First-principles data

At the r2SCAN level, NiPtGa4 in P4/mmm shows a states at the Fermi level per eV per atom of its element (Ni 3d) of 0.38, a states at the Fermi level per eV per atom of its element (Pt 5d) of 0.22, a states at the Fermi level per eV per atom of its element (Ga 4s) of 0.054 and a states at the Fermi level per eV per atom of its element (Ga 4p) of 0.31.

According to r2SCAN+rVV10, monoclinic HfTe$_3$ in P2$_1$/m, #11 has an exfoliation energy of 23.97 meV/Å².

According to r2SCAN, the H interstitial at the interface between Si$_{0.5}$Ge$_{0.5}$ and the Si(111) substrate (at a coverage of 1.95 × 10¹⁴ atoms cm⁻²) (remark: the alloy is an ordered stand-in) has an energy relative to the main interface site (as an interstitial, in the interior of Si) of -0.01 eV, an energy relative to the main interface site (as an interstitial, in the interface) of 0.00 eV and an energy relative to the main interface site (as an interstitial, in the interior of Si0.5Ge0.5) of 0.02 eV.

At the r2SCAN level, Cu3Al in Pmmm shows an interband ε2 (0.5 eV) of 40, an interband ε2 (0.75 eV) of 21, an interband ε2 (1 eV) of 17, an interband ε2 (1.25 eV) of 14, an interband ε2 (1.5 eV) of 10 and an interband ε2 (2 eV) of 4.8.

At the MACE-MPA-0 (machine-learned potential) level, orthorhombic V$_2$FeGa in Ama2, #40 shows an energy of formation of -0.19 eV/atom.

At the r2SCAN level, orthorhombic YPtAl$_4$ in Cmcm, #63 shows a states at the Fermi level per eV per atom of its element (Y 4d) of 0.55, a states at the Fermi level per eV per atom of its element (Pt 5d) of 0.14 and a states at the Fermi level per eV per atom of its element (Al 3p) of 0.22.

At the HSE06+SOC level, monoclinic TiGeTe$_6$ in C2/m, #12 shows a undoped Seebeck coefficient (third, 300 K) of -586 μV/K, a undoped Seebeck coefficient (third, 600 K) of -348 μV/K and a undoped Seebeck coefficient (third, 900 K) of -244 μV/K.

According to Boltzmann equation in r2SCAN+rVV10, YWN2 in Pnma has a share of the lattice thermal conductivity that is tunnelling between modes at 300 K by the Boltzmann equation in r2SCAN of 0.89 % and a mean width of the phonons, as a share of their frequency, at 300 K by the Boltzmann equation in r2SCAN of 0.46 %.

According to r2SCAN, orthorhombic EuAmZr$_2$O$_7$ in Imma, #74 has a nearest neighbours (Zr–O) of 2.09 Å, a nearest neighbours (Am–O) of 2.27 Å and a nearest neighbours (Eu–O) of 2.33 Å.

According to r2SCAN, BaAg5 in P6/mmm has a rms displacement along one axis at 0 K (Ba) of 0.044 Å and a rms displacement along one axis at 0 K (Ag) of 0.045 Å.

At the r2SCAN with HSE06's shift level, amorphous Si45As6Se49 (remark: a learned potential made the glass; this method failed a lab check: Tauc gap, between like materials) shows a calculated Tauc gap of 2.05 eV.

According to r2SCAN+rVV10, monoclinic NbNi$_3$P$_3$ in P2$_1$/m, #11 (spin-unpolarized) has a calculated band gap of 0.00 eV.

At the r2SCAN+rVV10 level, cubic Cs$_3$BiO$_3$ in P2$_1$3, #198 (at T = 300 K) shows a frequency below which heat is carried (50%) of 20 cm-1 and a frequency below which heat is carried (90%) of 61 cm-1.

According to r2SCAN, orthorhombic YMoO$_3$ in Pnma, #62 has a density of 6.37 g/cm³, an energy above competing phases of 148 meV/atom and a cohesive energy of 6.46 eV/atom.

According to HSE06, NiRhF6 in Fm-3m has a calculated least direct gap of 2.04 eV.

At the r2SCAN level, tetragonal Y$_2$Ga$_8$Al in P4/mmm, #123 shows a shear modulus of 28.8 GPa, a Young's modulus of 76.0 GPa, a Poisson ratio of 0.32, a density of 5.98 g/cm³, a hydrostatic bulk modulus of 69.8 GPa and a universal anisotropy index of 0.42.

According to r2SCAN+rVV10, rhombohedral HgMnTe$_2$ in R3m, #160 has a width of hyperbolic range of 0.00 eV and a mean interband ε2 from 800 to 2500 nm of 19.

According to r2SCAN, triclinic Ba$_2$InF$_8$ in P-1, #2 has an electron mass (at 11° from [110]) of 19 m_e.

According to r2SCAN, monoclinic Sr$_3$Ag$_8$Al$_3$ in C2/m, #12 has an interband ε2 (0.5 eV) of 100, an interband ε2 (0.75 eV) of 66, an interband ε2 (1 eV) of 36, an interband ε2 (1.25 eV) of 24, an interband ε2 (1.5 eV) of 17 and an interband ε2 (2 eV) of 12.

At the r2SCAN level, a random alloy of MgW0.75Mo0.25O4 in P2/c shows a volume of 10.9 Å³/atom.

According to r2SCAN, rhombohedral V$_3$Co$_4$Zn in R-3m, #166 has an energy of formation of -0.15 eV/atom.

According to r2SCAN, the (101) surface plane of orthorhombic Ho$_2$Al in Pnma, #62 (Ho-terminated, with Al and 2 Ho beneath) has a tensile surface stress averaged over directions of 1.0 N/m.

According to r2SCAN+SOC, holes in Na2PdH4 in I4/mmm has a highest power factor over relaxation time (300 K) of 13 ×10¹⁰ W/(m K² s), a highest power factor over relaxation time (600 K) of 23 ×10¹⁰ W/(m K² s) and a highest power factor over relaxation time (900 K) of 25 ×10¹⁰ W/(m K² s).

According to r2SCAN, tetragonal Ca$_2$IrPt$_3$Ge$_4$ in P-4m2, #115 has an energy of formation of -0.81 eV/atom.

When CO2 (Pa-3) is measured, the volume is 14.82 Å³/atom (150 K, diffraction). According to LDA, CO2 in P42/mnm has a volume of 12.0 Å³/atom.

According to r2SCAN+rVV10, monoclinic Rb$_2$K$_3$BaBr$_6$ in C2/m, #12 has a permittivity at 633 nm (ε1) of 1.9 and a permittivity at 633 nm (ε2) of 0.59.

At the r2SCAN+U level, tetragonal LaCuTa$_2$O$_7$Br in P4/mmm, #123 shows a volume of 14.8 Å³/atom.

At the r2SCAN level, tetragonal CePtGa$_3$ in I4mm, #107 shows a states at the Fermi level per eV per atom of its element (Ce 5d) of 0.65, a states at the Fermi level per eV per atom of its element (Ce 4f) of 1.19, a states at the Fermi level per eV per atom of its element (Pt 5d) of 0.21, a states at the Fermi level per eV per atom of its element (Ga 4s) of 0.037 and a states at the Fermi level per eV per atom of its element (Ga 4p) of 0.29.

At the r2SCAN level, LiPdPSe4 in I4/mcm shows a distance to the next valence band of 0.58 eV.

According to r2SCAN+rVV10, monoclinic V$_2$TeSe$_3$ in Pm, #6 (remark: metallic, and in good metals electrons carry most of the heat) has a bulk over shear modulus of 1.73, a longitudinal sound speed of 3.48 km/s, a transverse sound speed of 1.99 km/s, a mean sound speed of 2.21 km/s, a Debye temperature of 236 K and a minimum lattice thermal conductivity of 0.53 W/(m K).

According to PBE+U, perovskite SmCrO$_3$ (remark: in its own antiferromagnetic order; 4f moments left out) has a net moment of 0.00 μB/atom.

According to r2SCAN+SOC, spinel ZnRh$_2$O$_4$ (remark: The undoped crystal's own electrons and holes change the coefficient by 10 μV/K or more up to 10¹⁸ per cm³ at 900 K, and the second set's often at heavier doping and lower temperature too. Those values hang on the gap, and on giving electrons and holes the same relaxation time. r2SCAN usually makes a gap too narrow. HSE06 gives these bands a gap of 2.92 eV) has a undoped Seebeck coefficient with scattering by density of states (900 K) of -790 μV/K.